crystal	symmetry	case	functional	remark	result
RbVMoCl6	P3m1	-	r2SCAN+rVV10	-	theoretical density 2.96 g/cm^3; energy relative to competing phases 22 meV atom⁻¹; atomisation energy per atom 3.86 eV/atom
tetragonal intermetallic MgInPb2	P4/mmm, tetragonal	-	r2SCAN	-	theoretical density 8.40 g/cm^3; atomisation energy per atom 2.44 eV/atom; density of states at the Fermi level 0.428 per eV per atom
CaFe2O4-type O4SrY2	-	-	HSE06	-	E_form -3.44 eV/atom
TiWAlC	P63mc	-	r2SCAN	-	density of states N(E) averaged over approximately EF ± 0.2 eV 0.418 states/eV per atom
tetragonal magnesium lead oxide Mg3PbO4	I4mm, tetragonal	-	PBE+D3(BJ)	-	static k value 8.2
B1 ClLi	-	-	LDA	doubtful	direction-averaged hole mass mh (harmonic mean) 1.096 m0
rhombohedral BaO8P2Sn	R-3, rhombohedral	-	PBEsol, Reuss's bound at 300 K	-	PBEsol-calculated K_Reuss at 300 K 48.2 GPa
trigonal ordered In0.75Ga0.25Te	P3m1, trigonal	-	HSE06+D3	-	calculated smallest direct band-gap energy Eg,dir 0.64 eV; theoretical density 5.97 g/cm^3
orthorhombic CrMgO4Si	Imma, orthorhombic	transition: Néel	r2SCAN+rVV10 fit to orders, mean field	-	mean-field T_N from exchange constants fitted to magnetic orderings 650 K
trigonal BaBeHSb	P3m1, trigonal	-	PBE	-	theoretical density 5.22 g/cm^3; energy relative to competing phases -92 meV atom⁻¹; atomisation energy per atom 3.26 eV/atom
half-Heusler RuSbTi	F-43m, cubic	-	r2SCAN	-	theoretical density 7.82 g/cm^3; atomisation energy per atom 5.04 eV/atom; density of states at the Fermi level 1.00 per eV per atom
rhombohedral AsBe3GaTe3	R3m, rhombohedral	-	HSE06	-	calculated E_gap 2.09 eV
Tl2InGaTe4	I-42m	-	HSE06	-	volume 32.9 Å3/atom
rhombohedral CNNaO	R3m, rhombohedral	-	PBEsol	-	direction-averaged hole mass mh (harmonic mean) 2.434 m0; C11 35.78 GPa; C12 13.21 GPa; C13 20.56 GPa; C33 93.20 GPa
orthorhombic lead tin sulfide PbSnS2	Pmc2_1, orthorhombic	-	r2SCAN+rVV10	-	E_form -0.60 eV/atom
orthorhombic cesium indium bromide CsInBr2	Pmc2_1, orthorhombic	-	HSE06	-	calculated E_gap 3.44 eV
orthorhombic yttrium chromium boride YCrB4	Cmmm, orthorhombic	treated as non-magnetic	r2SCAN	-	K0 218 GPa
hexagonal GeNi3OS4	P-6m2, hexagonal	-	PBEsol	-	density of states N(E) averaged over approximately EF ± 0.2 eV 0.691 states/eV per atom
BrNNb	-	2D form	LDA	doubtful	work function φ 5.19 eV
Hg3PCl3	P-3m1	-	r2SCAN	-	theoretical density 6.55 g/cm^3; energy relative to competing phases 25 meV atom⁻¹; atomisation energy per atom 1.84 eV/atom
trigonal CNNb4Ru2	P-3m1, trigonal	-	PBEsol	-	C33 463.5 GPa; C44 64.43 GPa; Poisson's ratio (Voigt–Reuss–Hill average) 0.346; polycrystalline longitudinal sound velocity 6.421 km s⁻¹; polycrystalline shear wave velocity 3.112 km s⁻¹; elastic Debye temperature θD 437.7 K
tetragonal CrF3Rb perovskite	I4/mcm, tetragonal	-	r2SCAN+rVV10	-	theoretical density 4.33 g/cm^3; atomisation energy per atom 4.37 eV/atom
monoclinic AlN3SiSr	Cc, monoclinic	-	an estimate of Ce³⁺'s light (PBEsol ΔSCF and a learned potential's force constants, scaled to measurement)	-	est. Ce(III) 5d-to-4f transition energy in emission 2.52 eV
rhombohedral lithium yttrium selenide LiYSe2	R-3m, rhombohedral	-	r2SCAN+rVV10	-	lowest optical phonon frequency ω_opt(Γ) 131 cm^-1; highest Γ-point phonon frequency including LO–TO splitting 320 cm^-1
tetragonal lanthanum rhodium arsenide LaRhAs	I4_1md, tetragonal	-	r2SCAN	-	ρ(300 K) 83.7 μΩ-cm
half-Heusler MgNiSb	-	-	LDA	-	volume 17.4 Å3/atom
cubic O3Sb2	-	-	G0W0 with the Bethe-Salpeter equation (from r2SCAN)	-	lowest zero-momentum exciton energy EX (G0W0/BSE) 4.72 eV; calculated exciton binding energy included in the optical gap 0.58 eV
monoclinic lithium iron vanadium oxide LiFe4VO8	C2/m, monoclinic	-	r2SCAN+U	-	net spin moment 0.14 μB per atom
tetragonal CNTi2	P4/mmm, tetragonal	m/n superlattice, m = 1, n = 1	optB88-vdW	-	density of states N(E) averaged over approximately EF ± 0.4 eV 0.324 states/eV per atom; directionally averaged bare plasma frequency 5.673 eV; intraband plasma energy for polarisation parallel to the basal plane 5.544 eV; ħω_p,c 5.922 eV; ⟨ρλ⟩ (orientational average) 9.447 10⁻¹⁶ Ω m²; ρ0λ within the basal plane 9.655 10⁻¹⁶ Ω m²
orthorhombic MnNiGe	Pnma	-	r2SCAN	-	shear elastic modulus 53 GPa; tensile modulus 138 GPa
tetragonal niobium silicide Nb5Si3	I4/mcm, tetragonal	-	r2SCAN	-	net spin moment 0.00 μB per atom
monoclinic aluminum selenide AlSe	C2/m, monoclinic	2D form, 2-layer slab	r2SCAN+D3(BJ)	-	cleavage energy 0.24 J m⁻²